Computed values

formula  symmetry  system  functional  remark  result  experiment
c-BP  -  -3% isotropic strain within the (001) plane  GGA-PBE  -  mean electronic relative permittivity 9.221; long-wavelength refractive index (mean over directions) 3.037; birefringence (extraordinary less ordinary index) 0.113  unstrained BP (F-43m): electronic permittivity 7.8 (300 K), refractive index 2.98 (single crystal, Brewster angle at 778 nm)
MgZr$_2$N$_2$Se$_2$  R$\bar{3}$m  -  r²SCAN  -  volume 16.6 Å³/atom  -
La$_2$Au$_6$Si$_3$  P$\bar{6}$2m  -  r²SCAN  -  density 11.33 g/cm³; energy above competing phases -5 meV/atom; cohesive energy 4.50 eV/atom; states at Fermi level 0.41 per eV per atom  -
TiPdGe  F-43m  -  GGA-PBEsol  -  lowest optical phonon at the zone centre (negative if imaginary) 207.3 cm⁻¹; mean electronic relative permittivity 21.58; mean lattice thermal conductivity at 300 K 27.75 W/(m K); mean lattice thermal conductivity at 300 K with a single isotope of each element 29.56 W/(m K); long-wavelength refractive index (mean over directions) 4.646; birefringence (extraordinary less ordinary index) 0.000  -
Li2BaBi2  P4/nmm  -  r2SCAN+rVV10  -  volume 27.8 Å³/atom  -
Ca$_2$PdTiO$_6$  P2$_1$/m  -  r²SCAN  -  density 4.88 g/cm³; energy above competing phases 17 meV/atom; cohesive energy 5.55 eV/atom  -
CO$_2$  P6$_2$22  -  GGA-PBE  -  calculated band gap 6.04 eV  -
10^20.7 cm⁻³ Ta-doped WSe$_2$ from growth at 400 °C and anion share 0.55  -  -  Ours   (r2SCAN)  in holes, at the solubility limit  log10 of the doping limit per cm³ 20.27  -
LiScS$_2$  Cmmm  -  r²SCAN  -  static permittivity 23.5  -
CsRe2P2  I4/mmm  -  r²SCAN  -  largest atomic moment 0.21 μB; magnetisation 0.06 T; size of the spin polarisation at Fermi level 6 %; lead of parallel spins over the best other order 0.0 meV per magnetic atom  -
Na$_4$FeO$_3$  Cc  -  r²SCAN  -  density 2.78 g/cm³; energy above competing phases -1 meV/atom; cohesive energy 3.67 eV/atom  density 2.75 g/cm³ (single crystal)
CoNiAs$_2$  P$\bar{3}$m1  (11$\bar{2}$0) slab, 3.6-Å-thick slab  MACE-MPA-0 (machine-learned potential)  -  surface energy 0.74 J/m2  -
MgZnO$_2$  P3m1  -1% isotropic strain within the (0001) plane  LDA  -  mean electron mass 0.29 m_e  -
PbSnSe2  R3m  -  r2SCAN+rVV10  -  calculated band gap 0.25 eV  -
3R-ZrCl$_2$  -  -  r2SCAN+rVV10  without LO-TO splitting  top optical phonon 343 cm-1  -
K$_2$CrTcO$_6$  Fm$\bar{3}$m  -  r2SCAN+U  -  magnetisation 0.00 T  -